Computed values

PET-OMAD, quasi-harmonic to first order, at constant pressure, on a structure that the potential relaxed and DFT didn't gives hexagonal Nb5Al3B in P63/mcm a C_p at 300 K (MLIP) of 197.1 J/(mol K).
a learned potential, harmonic, on a structure that the potential relaxed and DFT didn't gives monoclinic LiH3SeO5 in Cc a MLIP ratio of the top to the bottom of the first phonon gap (1 if gapless) of 1.06, a vibrational zero-point energy calculated with a machine learning force field of 149.4 meV/atom and a vibrational entropy at 298 K from a machine-learning potential of 152 J/(mol K).
PBE gives carobbiite (potassium fluoride) (KF) an average linear CTE at 300 K of 35.83 ppm/°C, a mean Gruneisen parameter ⟨γ⟩ (300 K) of 1.615, a constant-pressure heat capacity at 300 K of 49.96 J/(mol K) and a S at 298.15 K of 68.96 J/(mol K). Measurements on KF (Fm-3m) find a linear thermal expansion coefficient of 31.4 10⁻⁶/K (cubic), a Grüneisen parameter of 1.52 (295 K, quoted experimental value), a heat capacity of 48.8 J/(mol K) (295 K, experimental value quoted from Sirdeshmukh's Alkali Halides handbook) and a standard entropy of 66.6 J/(mol K) (298 K).
PBEsol gives hcp scandium (Sc) (at 6 GPa) a lowest q = 0 optical phonon frequency ν_opt (minus sign if imaginary) of 143.9 cm-1, an average linear CTE at 300 K of 5.426 ppm/°C, a mean Gruneisen parameter ⟨γ⟩ (300 K) of 0.658, a constant-pressure heat capacity at 300 K of 24.68 J/(mol K) and a S at 298.15 K of 32.30 J/(mol K). In the lab, Sc (P63/mmc) at ambient pressure shows a standard entropy of 34.6 J/(mol K) (298.15 K, evaluated compilation). In the lab, Sc (hcp (α), P63/mmc) at ambient pressure shows a Grüneisen parameter of 1.16 (298 K). In the lab, Sc (α, P63/mmc) at ambient pressure shows a heat capacity of 25.52 J/(mol K) (298 K). In the lab, Sc (α, close-packed hexagonal, P63/mmc) at ambient pressure shows a linear thermal expansion coefficient of 10.2 10⁻⁶/K (polycrystal, 297 K).
r2SCAN, harmonic predicts that B1 niobium monocarbide (NbC) (at: L) has a ratio of the frequencies just above and just below the lowest phonon gap in r2SCAN (1 for a gapless spectrum) of 2.17, a zero-point vibrational energy (ZPVE) from the r2SCAN meta-GGA of 69.8 meV/atom, a vibrational entropy S_vib at 298 K (r2SCAN) of 36.4 J/(mol K) and a r²SCAN minimum phonon frequency at L (imaginary frequencies reported as negative) of 87 cm-1. In the lab, NbC (Fm-3m) shows a standard entropy of 35.1 J/(mol K) (298 K).
PET-OMAD-S (machine-learned potential) predicts that tetragonal Ta3TiC4 in P4/mmm has a lowest q = 0 optical phonon frequency ν_opt (minus sign if imaginary) of 102.8 cm-1, an average linear CTE at 300 K of 5.269 ppm/°C, an α_⊥c(300 K) of 6.385 ppm/°C, a linear thermal expansion coefficient parallel to the c axis at 300 K of 3.039 ppm/°C, a mean Gruneisen parameter ⟨γ⟩ (300 K) of 1.666 and a constant-pressure heat capacity at 300 K of 145.44 J/(mol K).
harmonic phonons (r2SCAN+U, with PBEsol+U's Born charges) gives monoclinic Li5Cu3Co2O10 in C2/m an upper limit over lower limit of the lowest-frequency gap in the r2SCAN+U phonon spectrum (set to 1 without a gap) of 1, a zero-point energy (r2SCAN+U) of 72.3 meV/atom, a vibrational entropy at 298 K (r2SCAN+U) of 292 J/(mol K) and a r2SCAN+U harmonic constant-volume heat capacity at 298 K of 370 J/(mol K).
PET-OMAD-S (machine-learned potential) gives rhombohedral RbLaO2 in R-3m a lowest q = 0 optical phonon frequency ν_opt (minus sign if imaginary) of 74.34 cm-1, an average linear CTE at 300 K of 5.406 ppm/°C, an α_⊥c(300 K) of -1.578 ppm/°C, a linear thermal expansion coefficient parallel to the c axis at 300 K of 19.37 ppm/°C, a mean Gruneisen parameter ⟨γ⟩ (300 K) of 0.709 and a constant-pressure heat capacity at 300 K of 92.68 J/(mol K).
PET-OMAD-S (machine-learned potential) predicts that tetragonal ScAlRh2 in P4/mmm has an average linear CTE at 300 K of 9.111 ppm/°C, a mean Gruneisen parameter ⟨γ⟩ (300 K) of 1.744, a constant-pressure heat capacity at 300 K of 92.64 J/(mol K) and a S at 298.15 K of 110.88 J/(mol K).
LDA predicts that cubic BeZn3Se4 in P-43m has an average linear CTE at 300 K of 6.829 ppm/°C, a mean Gruneisen parameter ⟨γ⟩ (300 K) of 0.823, a constant-pressure heat capacity at 300 K of 182.40 J/(mol K) and a S at 298.15 K of 254.56 J/(mol K).
PET-MAD, quasi-harmonic to first order, at constant pressure, on a structure that the potential relaxed and DFT didn't gives cubic thorium monoarsenide (ThAs) in Fm-3m a C_p at 300 K (MLIP) of 48.8 J/(mol K).
PBEsol, harmonic gives trigonal Ru3P2 in P-3m1 a top-to-bottom frequency ratio of the lowest-lying gap in the PBEsol phonon spectrum (1 when there is no gap) of 1.12, an E_ZPE from PBEsol phonons of 45.3 meV/atom, a S_vib (298 K, PBEsol) of 130.0 J/(mol K) and a PBEsol harmonic phonon heat capacity C_V at 298 K of 109.0 J/(mol K).
r2SCAN, harmonic predicts that fluorite-type copper dialuminide (CuAl2) in Fm-3m has a ratio of the frequencies just above and just below the lowest phonon gap in r2SCAN (1 for a gapless spectrum) of 1, a zero-point vibrational energy (ZPVE) from the r2SCAN meta-GGA of 43.2 meV/atom and a vibrational entropy S_vib at 298 K (r2SCAN) of 74.7 J/(mol K).
PET-OMAD-S (machine-learned potential) gives cubic LaIn3 in Pm-3m a lowest q = 0 optical phonon frequency ν_opt (minus sign if imaginary) of 72.28 cm-1, an average linear CTE at 300 K of 19.75 ppm/°C, a mean Gruneisen parameter ⟨γ⟩ (300 K) of 2.195, a constant-pressure heat capacity at 300 K of 101.96 J/(mol K) and a S at 298.15 K of 192.00 J/(mol K).
PBEsol predicts that HT-LCO (LiCoO2) has a lowest q = 0 optical phonon frequency ν_opt (minus sign if imaginary) of 247.3 cm-1, an average linear CTE at 300 K of 11.30 ppm/°C, an α_⊥c(300 K) of 7.974 ppm/°C, a linear thermal expansion coefficient parallel to the c axis at 300 K of 17.96 ppm/°C, a mean Gruneisen parameter ⟨γ⟩ (300 K) of 1.388 and a constant-pressure heat capacity at 300 K of 72.84 J/(mol K). In the lab, it shows a linear thermal expansion coefficient of 13 10⁻⁶/K (polycrystal, 95% dense, 323 to 673 K, dilatometry) and a heat capacity of 71.56 J/(mol K) (298.15 K, adiabatic calorimetry).
PBEsol predicts that rhombohedral LuHf2B6 in R-3m has an average linear CTE at 300 K of 5.046 ppm/°C, a mean Gruneisen parameter ⟨γ⟩ (300 K) of 1.330, a constant-pressure heat capacity at 300 K of 149.13 J/(mol K) and a S at 298.15 K of 130.59 J/(mol K).